Computed values

| Crystal | Symmetry | System | Theory | Result | experiment |
|---|---|---|---|---|---|
| AuIn2 | Fm-3m | +0.8% biaxial strain in the (001) plane | DFT-PBEsol | (ρλ)_ab 11.12 10⁻¹⁶ Ω m²; c-axis resistivity–mean free path product 11.42 10⁻¹⁶ Ω m²; strain-induced change in total energy 0.275 meV atom⁻¹; average in-plane stress (tensile positive) 0.497 GPa | - |
| K5LiSb2 | P63/mmc | gap: HSE06, wavelength: 589, thickness: 50 | r2SCAN with independent particles and HSE06's gap | spread of the absorption onset energy E_onset between polarisations 0.02 eV; abs. coeff. (589 nm) 10.05 per μm; photovoltaic efficiency limit for an absorber thickness of 50 nm 12.6 %; ε_∞ (IPA) 6.08 | - |
| triclinic GdNO₃W | P1 | - | r2SCAN+rVV10 | magnetization M 0.00 μB per atom | - |
| orthorhombic AuHgTe₂Tl | Pnma | - | r2SCAN+rVV10 | average volume per atom 29.4 Å^3/atom | - |
| hexagonal LaNi₂Zn | P6₃/mmc | - | DFT-PBE | density of states N(E) averaged over approximately E_F ± 0.4 eV 0.666 states/eV per atom | - |
| orthorhombic NaO₃Sb | Cmcm | - | DFT-r2SCAN | magnetization M 0.00 μB per atom | - |
| tetragonal RbTe₂Tl | I4/mcm | - | HSEsol | average volume per atom 36.0 Å^3/atom | - |
| rhombohedral CNNaO | R3m | at p = 5 GPa | DFT-r2SCAN | average volume per atom 12.1 Å^3/atom | CNNaO (R3m) at ambient pressure: volume = 13.93 Å³/atom (diffraction) |
| EuIrIn4 | Cmcm | - | DFT-r2SCAN | ρ 9.37 g/cm³; energy above the convex hull of competing phases 12 meV atom⁻¹; cohesion energy 3.64 eV/atom; DOS at the Fermi level 0.51 per eV per atom | - |
| rhombohedral AlAsBN | R3m | -2% strain applied along the [0001] axis | PBEsol on HSE06 bands with spin–orbit coupling | directionally averaged electron mobility at 300 K 377.4 cm² V⁻¹ s⁻¹; electron mobility parallel to the applied stress at 300 K 399.1 cm² V⁻¹ s⁻¹; average electron mobility perpendicular to the stress at 300 K 366.5 cm² V⁻¹ s⁻¹ | - |
| gamma-TiAl | P4/mmm | at 20 GPa | MACE-MPA-0 (machine-learned potential) | lowest q = 0 optical phonon frequency ν_opt (minus sign if imaginary) 288.4 cm⁻¹ | - |
| In3PAs2 | Imm2 | - | DFT-PBEsol | G_Hill 28.19 GPa; Hill-averaged Young's modulus 72.93 GPa; VRH Poisson's ratio 0.294; empirical-model Hv 4.256 GPa; longitudinal sound speed in the polycrystalline material 4.254 km/s; polycrystalline shear wave velocity 2.299 km/s | - |
| Zr3InN | Imma | - | DFT-PBEsol | enthalpy of formation -0.97 eV/atom | - |
| monoclinic CsO₈P₂Ta | P2₁/m | - | DFT-HSE06 | computed E_g (direct) 4.71 eV | - |
| wurtzite MnO | P63mc | - | DFT-PBE | magnetization M 0.00 μB per atom | - |
| tetragonal LaNiSi | I4₁md | - | DFT-r2SCAN | magnetization M 0.00 μB per atom | - |